As measured, RuAs2 (Pnnm) has a density of 8.25 g/cm³ (anduoite (marcasite type)) and a = 5.428, b = 6.183, c = 2.969 Å (diffraction, on the paper's own axes).
Task: estimate the PBEsol result for marcasite-type RuAs2 (Pnnm, No. 58).
Answer: ρ 8.380 g cm⁻³, average distance from each atom to its closest neighbor 2.434 Å, cell length a 5.431 Å, lattice parameter b 6.171 Å, lattice parameter c 2.967 Å and mean bond length between the Ru site and its 6 nearest neighbours 2.457 Å

Q: What does PET-OMAD-S (machine-learned potential) give for ordered Al0.75In0.25P (P-43m, No. 215)?
A: The directionally averaged lattice thermal conductivity κ_L at room temperature is 26.14 W/(m K) and the lattice thermal conductivity (κ_xx + κ_yy + κ_zz)/3 at room temperature with one isotope per element is 26.20 W/(m K).

Task: estimate the PET-MAD corrected by r2SCAN+U, by classical dynamics result for Ba5Ni3Ga2O14 (P-3m1) (element: O, temperature: 1200, vacancies: 2).
Answer: log₁₀ of the oxygen self-diffusion coefficient (or its upper limit) from molecular dynamics with a DFT-corrected interatomic potential at 1200 K with 2% of O sites vacant -6.39 cm²/s, log₁₀ σ_O (ionic, 1200 K, 2% of O sites vacant, value or upper limit) -0.88 log₁₀ of S/cm and O diffusion activation energy E_a (2% of O sites vacant, MD with a DFT-corrected MLIP) 0.35 eV

Task: estimate the PBEsol result for NaCl-type ScS ((111) in-plane biaxial strain of +3%).
Answer: lowest optical-branch frequency at the BZ center (negative for an imaginary mode) 304.8 cm⁻¹

In the lab, ZrCl3 (phase not stated) shows a density of 3 g/cm³ (291 K).
Task: estimate the r2SCAN+rVV10 result for ZrCl3 (C2/m, No. 12).
Answer: ρ 3.22 g cm⁻³, energy relative to competing phases 3 meV per atom and atomisation energy per atom 4.59 eV per atom

Task: estimate the r2SCAN result for Y4CaGe3 (P-31m, No. 162).
Answer: cell volume per atom 25.5 Å3/atom

When Na2TeO3 (P21/c) is measured, the volume is 14.67 Å³/atom (diffraction).
Q: What does r2SCAN+rVV10 give for Na2TeO3 (P21/c, No. 14)?
A: The cell volume per atom is 14.0 Å3/atom.

As measured, GaP (F-43m) has an electron mass of 0.25 m_e (n-type, cyclotron mass, B along [100], pulsed-field cyclotron resonance).
Task: estimate the PBEsol result for GaP (at 1 gigapascals).
Answer: m_e* 0.32 m_0

Q: What does r2SCAN give for TiSrF5 (C2/c, No. 15)?
A: The ρ is 3.31 g cm⁻³, the energy relative to competing phases is 14 meV per atom and the atomisation energy per atom is 5.46 eV per atom.

Task: estimate the PBEsol result for CrB-type NbB (Cmcm, No. 63) (-0.5% strain applied along the [010] axis).
Answer: lowest optical-branch frequency at the BZ center (negative for an imaginary mode) 231.3 cm⁻¹, total EPC strength λ 0.228 and electron mean free path at room temperature 17.37 nm

Task: estimate the PBE result for Au2Ba (P6/mmm, No. 191).
Answer: ρ 10.11 g cm⁻³, energy relative to competing phases -129 meV per atom, atomisation energy per atom 3.42 eV per atom and N(E_F) 0.30 per eV per atom

Q: What does r2SCAN give for ZrMoN2 (P4/nmm, No. 129)?
A: The density of states N(E) averaged over approximately E_F ± 0.2 eV is 0.673 states/eV per atom.

Q: What does r2SCAN give for Be4BN (I41/amd, No. 141)?
A: The calculated E_g^dir is 1.22 eV.

Q: What does VASP (PBEsol with hybrid band edges) give for SnSe doped to 10^19.05 cm⁻³ with sodium and grown at 350 °C with the anion chemical potential a fraction 1 of the way from the anion-poor to the anion-rich limit?
A: The log10 of the free hole concentration p in cm⁻³ is 19.05, the acceptor level measured from the valence-band edge is 0.00163 eV, the log10 of the compensating charge density in cm⁻³ is 12.82 and the supersaturation (μ − μ_sat) is -0.151 eV.

Q: What does r2SCAN give for Ca3NF3 (Pm-3m)?
A: The formation energy from the elements is -3.08 eV per atom.

Task: estimate the PBE result for OsAc (Cmcm, No. 63).
Answer: ρ 11.82 g cm⁻³, energy relative to competing phases 66 meV per atom, atomisation energy per atom 6.01 eV per atom and N(E_F) 0.92 per eV per atom

As measured, LiI (Fm-3m) has a highest zone-centre phonon of 144 cm⁻¹ (film, far-infrared transmission).
Q: What does PBEsol give for NaCl-type LiI (remark: without LO-TO splitting)?
A: The highest Γ-point phonon frequency is 164 cm⁻¹.

Experiment gives WCaBa2O6 (I4/m) an optical gap of 3.6 eV (at room temperature, from the onset of optical absorption).
Task: estimate the HSE06 result for WCaBa2O6 (I4/m, No. 87).
Answer: calculated E_g^dir 4.42 eV, ρ 6.68 g cm⁻³ and energy relative to competing phases -65 meV per atom

Experiment gives Li (P63/mmc) a density of 0.544 g/cm³ (hcp, 78 K, X-ray diffraction) and a = 3.111 Å (β (A3, hcp), below 78 K).
Q: What does PBEsol give for hcp Li (P63/mmc)?
A: The ρ is 0.574 g cm⁻³, the average distance from each atom to its closest neighbor is 3.026 Å, the cell length a is 3.026 Å, the lattice parameter c is 5.066 Å and the mean bond length between the Li site and its 12 nearest neighbours is 3.052 Å.

Task: estimate the r2SCAN+rVV10 result for NaAsF6 (R-3, No. 148).
Answer: ρ 3.46 g cm⁻³, energy relative to competing phases -187 meV per atom and atomisation energy per atom 3.81 eV per atom

Experimentally, BiOF (zavaritskite, P4/nmm) has a density of 9.21 g/cm³ (calculated from X-ray cell).
Task: estimate the r2SCAN result for BiOF (P213, No. 198).
Answer: ρ 8.09 g cm⁻³, energy relative to competing phases 87 meV per atom and atomisation energy per atom 3.86 eV per atom

Q: What does HSE06 give for SrSc2Se4 (Pnma)?
A: The calculated E_g^dir is 1.66 eV.

Task: estimate the r2SCAN+rVV10 result for NaLiSe (Pnma).
Answer: ρ 3.14 g cm⁻³, energy relative to competing phases -20 meV per atom and atomisation energy per atom 3.17 eV per atom

Q: What does r2SCAN give for AuCuI2 (P3121, No. 152)?
A: The ρ is 6.82 g cm⁻³ and the atomisation energy per atom is 2.58 eV per atom.